r2SCAN meta-GGA gives TaH2 (Pnma) an average volume per atom of 8 Å3/atom.
r2SCAN meta-GGA predicts that AlTa<sub>2</sub>V<sub>3</sub> (P6<sub>3</sub>/mmc, #194) has an average volume per atom of 15 Å3/atom.
r2SCAN meta-GGA predicts that LuRu2Sn (Fm-3m) has an average volume per atom of 17 Å3/atom.
r2SCAN meta-GGA gives Ge<sub>3</sub>Lu<sub>3</sub>Y<sub>2</sub> (P6<sub>3</sub>/mcm, #193) an average volume per atom of 24 Å3/atom.
DFT (PBE) predicts that Na<sub>2</sub>Te<sub>3</sub>Zr (C2/m, #12) has an average volume per atom of 31 Å3/atom.
r²SCAN+rVV10 gives Tl11Sm11In2Se24 (P-3m1) an average volume per atom of 29 Å3/atom.
SevenNet-l3i5 (machine-learned potential) predicts that Hf<sub>2</sub>N<sub>4</sub>NbTi (I-4m2, #119) has an average volume per atom of 11 Å3/atom.
r²SCAN+rVV10 predicts that Hg<sub>3</sub>Te<sub>4</sub>Tl<sub>2</sub> (C2/c, #15) has an average volume per atom of 32 Å3/atom. In the lab, it shows a volume of 31.42 Å³/atom (293 K, diffraction).
HSE06 hybrid DFT gives HgO<sub>3</sub>Sb (P-31m, #162) an average volume per atom of 18 Å3/atom.
PET-OMAD-S (machine-learned potential) predicts that CGe<sub>2</sub>Si (P-4m2, #115) has an average volume per atom of 16 Å3/atom.
r²SCAN+rVV10 predicts that Ag<sub>2</sub>GeHgTe<sub>4</sub> (I-4, #82) has an average volume per atom of 32 Å3/atom.
DFT (PBE) gives LiBiS2 (R-3m) an average volume per atom of 22 Å3/atom.
DFT (PBEsol) predicts that ferroelectric LiNbO<sub>3</sub> (R3c, #161) (external pressure of 8 GPa) has an average volume per atom of 10 Å3/atom. In the lab, LiNbO3 (R3c) at ambient pressure shows a volume of 10.62 Å³/atom (diffraction).
r²SCAN+rVV10 predicts that Ac2MnO4 (I4/mmm) has an average volume per atom of 16 Å3/atom.
PBE+D4 gives rock salt ClNa (Fm-3m, #225) an average volume per atom of 23 Å3/atom. As measured, it has a volume of 22.43 Å³/atom (diffraction).
r2SCAN meta-GGA gives CaPd2As2 (I4/mmm) an average volume per atom of 19 Å3/atom.